Calculated properties

antiperovskite Mn4N in Pm-3m; r²SCAN; modulus of rigidity 91.3 GPa; elastic modulus 224 GPa; Poisson's ratio 0.23; volumetric mass density 6.19 g cm⁻³; inverse volume compressibility 136 GPa; universal anisotropic index 0.13; vs measured: density 6.76 g/cm³ (X-ray)
Hf3TiRu4 in Pmmm; r²SCAN; electronic density of states N(E_F) with SO coupling 0.20 per eV per atom; atomisation energy per atom including spin-orbit effects 6.73 eV/atom
CaTcF6 in Fm-3m; WC (remark: doubtful: the average over energy may be far from the value at the Fermi level itself, and can even change the other way); density of states within about 0.2 eV of the Fermi energy 1.876 states/eV per atom
SrAu3Sn in I4mm; r²SCAN; bare plasma frequency ω_pl 4.12 eV; root mean square (RMS) electron velocity on the Fermi surface 6.02 ×10⁵ m/s; ρ·λ 19.2 ×10⁻¹⁶ Ω m²; lowest free-carrier plasma energy 3.64 eV; Drude plasma energy (maximum over directions) 4.34 eV; best-axis ρλ 17.8 ×10⁻¹⁶ Ω m²
Y2Pt2Cu in Immm; r²SCAN; orbital-resolved DOS at E_F for Y 4d (eV⁻¹ per Y atom) 0.68; orbital-resolved DOS at E_F for Pt 5d (eV⁻¹ per Pt atom) 0.13; orbital-resolved DOS at E_F for Cu 3d (eV⁻¹ per Cu atom) 0.084
Ga on amorphous Al2O3; r²SCAN with HSE06 band edges (remark: a learned potential made the glass; doubtful); p-type SBH 4.385 eV
YScN2 in Cmmm, substitutional C impurity at the N site (site 4 of 4), 1 out of 24; r²SCAN; substitution energy 4.12 eV
La3RuGe2 in Pnma; r²SCAN; ⟨q_Bader⟩(La) 1.29 e; ⟨q_Bader⟩(Ru) -1.08 e; ⟨q_Bader⟩(Ge) -1.40 e
Pd5P in C2/m; r²SCAN; formation energy per atom -0.34 eV/atom
Ca2GaF7 in Pnma; r²SCAN; conduction-band effective mass 0.60 m_e
FeP2(101) with a ZnSe(100) overlayer; r²SCAN+rVV10; interface separation energy 1.07 J m⁻²; shortest film–substrate distance 2.28 Å; interfacial dipole energy -0.388 eV
CoGeRuO6 in P-31c, at a temperature of 600 K; r²SCAN+U; median mean free path of heat-carrying phonons 14 nm; median group velocity of heat-carrying phonons 3.5 km/s; median τ of heat-carrying phonons 4.2 ps
PdAuBi6 in R-3; r²SCAN+rVV10; Bi 6p orbital occupancy per atom 3.1; DOS-weighted average of E − E_F over occupied Bi 6p states -2.87 eV
Mn2AsPO7 in Cm; r²SCAN+U; elastic stiffness constant C11 162 GPa; elastic stiffness constant C12 67.0 GPa; elastic stiffness constant C13 85.5 GPa; elastic stiffness constant C22 166 GPa; elastic stiffness constant C23 107 GPa; elastic stiffness constant C33 175 GPa
Ca2Mg2AsS2Cl in Imm2; PET-MAD-S 1.6 (machine-learned potential); lowest zone-center optical phonon frequency (negative if imaginary) -90.23 cm⁻¹
P63/mmc AuSn(0001) on P42/nmc ZrO2(101); r²SCAN+rVV10; shortest film–substrate distance 2.10 Å
Rh2O3(II)-type indium oxide; PET-OMat-S (machine-learned potential) (remark: without LO-TO splitting); top zone-centre optical mode 579 cm⁻¹; vs measured: In2O3 (cubic bixbyite, Ia-3): highest zone-centre phonon 628 cm⁻¹ (powder, 300 K, Raman scattering)
KAcSeTe in R3m; HSE06; lattice constant a 4.693 Å; c-axis lattice parameter 23.96 Å; volumetric mass density 5.153 g cm⁻³; avg. NN distance r_NN 3.272 Å; closest atom–atom distance 3.137 Å
Sr4FeOsO8 in Cmmm; r²SCAN+U; energy offset ΔE to the next same-spin valence band 0.14 eV
BaSrScFeO6 in F-43m; TM; largest on-site spin moment 2.279 μB
CsOsIrP2 in I-4m2; r²SCAN; P 3p orbital occupancy per atom 3.6; DOS-weighted average of E − E_F over occupied P 3p states -4.40 eV
MgZnO2 in Pna21, at a temperature of 600 K; r²SCAN; phonon thermal conductivity (κ_ph) 11 W/m-K; lattice thermal conductivity without isotope scattering 11 W/m-K; lattice thermal conductivity at a grain size of 100 nm 6.9 W/m-K; thermal diffusivity α (lattice only) 3.4 mm²/s; C_V 3.26 MJ/(m³ K); anharmonic phonon linewidth as a percentage of phonon frequency (weighted by heat capacity) 2.1
Sn4SbTeSe2 in P2/m; r²SCAN+rVV10 (remark: metallic, and in good metals electrons carry most of the heat); bulk modulus divided by modulus of rigidity 2.27; longitudinal sound velocity 3.64 km/s; sound velocity v_T (shear mode) 1.92 km/s; average sound velocity 2.15 km/s; Debye temp. 210 K; minimum lattice thermal conductivity 0.45 W/m-K
NaErO2 in R-3m; r²SCAN; square root of the per-axis mean-square displacement (MSD) of Na at 298 K 0.108 Å; square root of the per-axis mean-square displacement (MSD) of Er at 298 K 0.064 Å; square root of the per-axis mean-square displacement (MSD) of O at 298 K 0.076 Å